Crystal, Symmetry, experiment, Method, Cell volume per atom [Å³/atom]
CaAsP, C2, -, DFT-r2SCAN, 23
zircon-type scandium phosphate, -, volume 10.50 Å³/atom (diffraction), DFT-r2SCAN, 10
bismuth oxide, C2/c, Bi2O3 (P-421c): volume 16.88 Å³/atom (diffraction), r²SCAN+rVV10, 17
Tb2Ti2O5S2, I4/mmm, volume 14.89 Å³/atom (diffraction), DFT-r2SCAN, 15
SrCrO4, P21/c, volume 14.26 Å³/atom (diffraction), DFT-r2SCAN, 14
U3TiGe5, P63/mcm, -, DFT-r2SCAN, 20
Ca2AlGaN2, P4mm, -, DFT-r2SCAN, 16
Ba2AlSe4, P2_1/m, -, r²SCAN+rVV10, 30
LiSmO2, P2_1/c, -, DFT-r2SCAN, 12
aluminum selenide, R-3m, Al2Se3 (Cc): volume 24.63 Å³/atom (diffraction), HSE06+D3, 22
V2CuCS2, P3m1, -, DFT-PBEsol, 12
Ba2PdPt4Sn3, P-4m2, -, DFT-r2SCAN, 24
GdPuO4, I41/amd, -, DFT-r2SCAN, 13
Tl3Nd3NpS8, R-3m, -, r²SCAN+rVV10, 29
SnGe6Si, P3m1, -, MS2, 24
LiCo(CO3)2·4H2O, Cc, -, r²SCAN+U+rVV10, 10